First-principles data

formula & space group & case & theory & remark & result & experiment \\
\hline
layered perovskite lanthanum dititanate & P2₁, #4 & p-type conduction & r²SCAN with spin–orbit coupling & The holes are so heavy that they may hop rather than move in bands, which the calculation assumes & maximum PF/τ at 300 K 4.8 ×10¹⁰ W/(m K² s) & - \\
orthorhombic Mg₇SiN₆ & Ibam, #72 & - & r²SCAN with spin–orbit coupling & - & spin splitting ΔE_VB 0.00 meV; k-linear spin-splitting coefficient of the valence band 0.00 eV Å; spin-splitting energy ΔE (CB) 0.00 meV; conduction-band spin-splitting coefficient α 0.00 eV Å & - \\
monoclinic Lu₂O₂(O₂) & C2/m, #12 & Cl replacing O (ClO), 4i site at (0.4, 0, 0.55), in equilibrium with the host's decomposition products & r²SCAN with HSE06 band edges & - & formation energy for E_F in the middle of the band gap 4.23 eV & - \\
monoclinic Pr₂(HPO₃)₃·H₂O & P2₁/c, #14 & Ca replacing Pr (CaPr), atomic position 4e: 0.09, 0.21, 0.46 & r²SCAN with HSE06 band edges & further charges may be stable & E_ZPL (electron capture, initial charge 0) 5.66 eV; relaxation energy E_rel (electron capture, initial charge 0) 1.33 eV; mean energy of the phonons coupled to electron capture by a center of charge 0 67 meV; lower limit of the Huang-Rhys parameter for electron capture at q = 0 19.8; classical activation energy for non-radiative electron capture by a centre of charge 0 3.51 eV; PL peak position for radiative electron capture by the 0 charge state 4.33 eV & - \\
monoclinic In₂GaSn₃ & C2/m, #12 & - & r²SCAN & - & DOS at E_F 0.45 per eV per atom & - \\
rhombohedral NiAl₂Se₄ & R3̄m, #166 & - & r²SCAN+rVV10 & - & shear modulus of elasticity 22.1 GPa; Young's modulus E 55.7 GPa; ν 0.26; ρ 4.52 g cm⁻³; modulus of hydrostatic compression 35.4 GPa; universal elastic anisotropy (A_U) 2.2 & - \\
rhombohedral NaHgAs₇O₁₈ & R3m, #160 & (101̄4) facet & r²SCAN+rVV10 & - & surface energy per unit area 0.79 J/m2 & - \\
rhombohedral rhodium sesquioxide & R3̄c, #167 & - & r²SCAN & - & Rh–O nearest-neighbor distance 2.03 Å & - \\
orthorhombic Ta₃W₃Mo₂ & Immm, #71 & - & r²SCAN & - & real part of the dielectric function at 633 nm -2.6; imaginary part of the relative permittivity at 633 nm 25 & - \\
orthorhombic AlBN₂ & C222, #21 & biaxially strained by +3% in the (110) plane ({100} in cubic notation) & PBEsol & - & theoretical maximum bandgap in the neighbourhood of the Fermi energy 2.236 eV; theoretical E_LUMO − E_HOMO 2.236 eV & - \\
cubic Yb₂Ni₂₁B₆ & Fm3̄m, #225 & - & r²SCAN & - & per-atom electron population of the occupied Yb(5d) states 2.7; Yb 5d-band center vs. E_F (occupied states) -3.42 eV; per-atom electron population of the occupied Yb(4f) states 13.4; Yb 4f-band center vs. E_F (occupied states) -1.35 eV; per-atom electron population of the occupied Ni(3d) states 8.8; Ni 3d-band center vs. E_F (occupied states) -2.07 eV & - \\
Hf₂AlC MAX phase & - & - & optB88-vdW & - & volume per atom 16.7 Å^3/atom & - \\
Zn4Zr3TiN8 & P3m1 & - & r²SCAN & - & formation energy from the elements -1.09 eV/atom & - \\
monoclinic magnesium pyroarsenate & C2, #5 & - & r²SCAN & - & volume per atom 11.8 Å^3/atom & Mg2As2O7 (C2/m): volume = 11.77 Å³/atom (diffraction) \\
tetragonal CaZnIn₃ & I4mm, #107 & - & r²SCAN & - & volume per atom 24.7 Å^3/atom & - \\
monoclinic barium hafnium sulfide & C2/m, #12 & - & r²SCAN+rVV10 & - & average Bader volume of Ba 27.2 Å³; average Bader volume of Hf 11.9 Å³; average Bader volume of S 29.0 Å³ & - \\
orthorhombic Ti₃FeC₄ & Cmmm, #65 & double counting: fixed, bands: pbesol, kelvin: 600 & PBEsol+DMFT at 600 K with a fixed double counting & - & share of the density of states projected onto magnetic ions at the poorer gap edge in dynamical mean-field theory (0 if there is no gap or a wide band sets it) 0.00 % & - \\
monoclinic TlMgVCl₆ & C2/c, #15 & - & HSE06 & - & theoretical E_g (direct) 2.72 eV; theoretical fundamental gap including spin–orbit effects 2.62 eV & - \\
LaSc2Al & P4/mmm & - & r²SCAN & - & ε″ (interband, 3 eV) 9.6; ε″ (interband, 5 eV) 6.0 & - \\
rhombohedral CdGa₄Sb₄Se & R3m, #160 & (011̄20) facet & r²SCAN+rVV10 & - & surface EA (semi-local DFT) 4.09 eV; surface ionization potential (semilocal DFT) 4.69 eV & - \\
cubic ZrPdCuIn & F4̄3m, #216 & - & r²SCAN & - & volume per atom 17.1 Å^3/atom & - \\
monoclinic LiCdInBr₄ & P2₁/m, #11 & - & r²SCAN+rVV10 & - & average partial charge on lithium by Bader partitioning 0.89 e; average partial charge on cadmium by Bader partitioning 1.04 e; average partial charge on indium by Bader partitioning 0.77 e; average partial charge on bromine by Bader partitioning -0.68 e & - \\
orthorhombic Ti₄MoNi₃ & Pmma, #51 & - & r²SCAN & - & ρ 6.89 g cm⁻³; crystal binding energy relative to isolated atoms 5.09 eV/atom; electronic density of states at the Fermi level N(E_F) 0.861 per eV per atom & - \\
orthorhombic Mg₂RhB₆ & Pbam, #55 & - & r²SCAN & - & volume per atom 9.3 Å^3/atom & - \\
orthorhombic hafnium germanate & Cmmm, #65 & temperature: 300, grain: 20 & Boltzmann equation in PET-MAD, on a structure that the potential relaxed and DFT didn't & - & proportion of lattice thermal conductivity due to interband phonon tunnelling at 300 K (Boltzmann transport, machine-learned interatomic potential) 1.46 %; proportion of heat-carrying phonon scattering due to 4-phonon interactions at 300 K (Peierls-Boltzmann equation, machine-learning force field) 3.8 %; Λ at κ_cum/κ_L = 0.5 (MLP-based phonon BTE, 300 K) 56.4 nm; κ_lat (a axis, 300 K, MLIP-BTE) 17.18 W/(m·K); lattice thermal conductivity along the b axis at 300 K from the Boltzmann transport equation with a machine-learning potential 23.35 W/(m·K); c-axis κ_lat at 300 K from Boltzmann transport with a machine-learned force field 26.25 W/(m·K) & - \\
orthorhombic Ba₂PtO₃ & Immm, #71 & (0 0 1) facet, O-terminated, with Ba beneath, from the bulk band edges & r²SCAN & - & surface ionization potential 1.80 eV & - \\
trigonal Rb₃Na₂ScF₉ & P3̄m1, #164 & - & r²SCAN & - & volume per atom 16.1 Å^3/atom & - \\
orthorhombic InAl₂N₃ & Cmc2₁, #36 & - & r²SCAN & - & maximum longitudinal piezoelectric stress coefficient 1.48 C m⁻²; maximum longitudinal piezoelectric strain coefficient 6.0 pC/N; largest piezoelectric shear constant d 7.6 pC/N; hydrostatic charge coefficient d_h (absolute value) 0.7 pC/N; largest longitudinal piezoelectric voltage constant 55.1 mV m/N; maximum piezoelectric coupling k² for the thickness mode 6.3 % & - \\
monoclinic Dy₂Mo₃O₁₀(SeO₃)₂·H₂O & P2₁/m, #11 & - & r²SCAN shifted to the HSE06 gap & - & refractive index n (λ → ∞) 2.07; high-frequency dielectric constant 4.29; refractive index n (λ = 589 nm) 2.14; zero-frequency electronic birefringence Δn(0) 0.122; optical birefringence at 589 nm 0.142; E_onset (direct absorption, α = 1/μm) 3.50 eV & - \\
cubic CdSe(110)/AgAlTe₂(110) heterostructure & - & - & r²SCAN+rVV10 with HSE06 band edges & not checked against measurements & valence-band edge of the film above that of the substrate -0.67 eV; conduction-band edge of the film above that of the substrate -1.24 eV & - \\
tetragonal barium orthogermanate & I4/mmm, #139 & - & rigid-ion Morse (force field) & - & volume per atom 14.6 Å^3/atom & - \\
amorphous Si₄₇N₄₃O₁₀ (mass density 2.877 g cm⁻³) & - & - & r²SCAN+rVV10 & a learned potential made the glass & Cahill-Pohl lower limit to the thermal conductivity at 300 K 1.5 W/(m·K); high-temperature minimum thermal conductivity (Cahill model) 2.2 W/(m·K); longitudinal acoustic (LA) sound velocity v_LA 9.32 km s⁻¹; transverse speed of sound 5.49 km s⁻¹ & - \\